Calculated properties

| compound | symmetry | case | theory | remark | result | lab value |
|---|---|---|---|---|---|---|
| MgVRh$_2$ | No. 225 | - | LDA | doubtful: it includes the strain energy of another functional's geometry | enthalpy of formation -0.38 eV atom⁻¹ | - |
| Ba$_3$Sc$_2$(PO$_4$)$_4$ | No. 14 | - | r2SCAN shifted to the HSE06 gap | - | n(0) 1.69; electronic dielectric constant 2.86; n(589 nm) 1.71; Δn (long-wavelength limit) 0.020; Δn at 589 nm 0.021; Abbe number V$_d$ 62 | - |
| Na$_2$LuMoO$_4$(PO$_4$) | No. 73 | Mo$_\text{Lu}$ | DD-RSH-CAM | - | charge-state transition level (3+/2+) referenced to the VBM 2.13 eV; charge-state transition level (3+/2+) under the CBM 6.06 eV; charge-state transition level (2+/1+) referenced to the VBM 3.08 eV; charge-state transition level (2+/1+) under the CBM 5.11 eV; charge-state transition level (1+/0) referenced to the VBM 4.76 eV; charge-state transition level (1+/0) under the CBM 3.43 eV | - |
| Si5Ge3 | P-43m | - | r²SCAN | doubtful: two programs disagree under PBEsol | ΔE$_{mix}$ vs. Fd-3m Ge and Fd-3m Si 11.12 meV atom⁻¹ | - |
| Mg2NbAg3 | P4/mmm | - | AM05 | - | enthalpy of formation -0.02 eV atom⁻¹ | - |
| Ni$_3$O$_4$ | No. 12 | - | r2SCAN+U | - | elastic tensor component C$_{11}$ 255 GPa; elastic tensor component C$_{12}$ 108 GPa; elastic tensor component C$_{13}$ 97.0 GPa; elastic tensor component C$_{22}$ 341 GPa; elastic tensor component C$_{23}$ 105 GPa; elastic tensor component C$_{33}$ 275 GPa | - |
| CdP$_2$ | No. 98 | O$_\text{P}$, in the growth limit that most favours this defect | r2SCAN with HSE06 band edges | - | formation energy at the VBM for charge state +1 1.24 eV; formation energy at the VBM for charge state -1 3.62 eV | - |
| La$_2$Y$_5$ | No. 15 | - | r²SCAN | - | La 5d orbital occupancy per atom 2.5; band center ε_5d − E$_F$ of occupied La states -1.05 eV; La 4f orbital occupancy per atom 0.1; band center ε_4f − E$_F$ of occupied La states -0.60 eV; Y 4d orbital occupancy per atom 1.9; band center ε_4d − E$_F$ of occupied Y states -0.90 eV | - |
| ordered Zr$_{0.5}$Ti$_{0.5}$S$_3$ | No. 6 | - | r²SCAN | signs depend on the cell's orientation | frequency-doubling coefficient d$_{32}$ 19.7 pm/V; frequency-doubling coefficient d$_{33}$ -17.4 pm/V; frequency-doubling coefficient d$_{31}$ 13.7 pm/V; frequency-doubling coefficient d$_{11}$ -3.29 pm/V; frequency-doubling coefficient d$_{12}$ -1.13 pm/V; frequency-doubling coefficient d$_{13}$ 0.14 pm/V | - |
| SrMo2(PO4)3 | P-1 | - | r2SCAN+U | - | hole effective mass at 31 degrees from the direction perpendicular to the bc plane 9.9 m0; effective hole mass along a direction 29 degrees from the crystallographic b axis 38 m0 | - |
| cubic perovskite SrFeO$_3$ | - | uniaxial [001] strain of +4.5%, laterally clamped | LDA+U | - | computed energy gap 0.00 eV | SrFeO3 (Pm-3m): band gap = 0.0 eV (film, ellipsometry) |
| ScTa$_2$O$_6$ | No. 150 | - | r²SCAN | - | mean atoms-in-molecules (AIM) charge on Sc 2.06 e; mean atoms-in-molecules (AIM) charge on Ta 2.87 e; mean atoms-in-molecules (AIM) charge on O -1.30 e | - |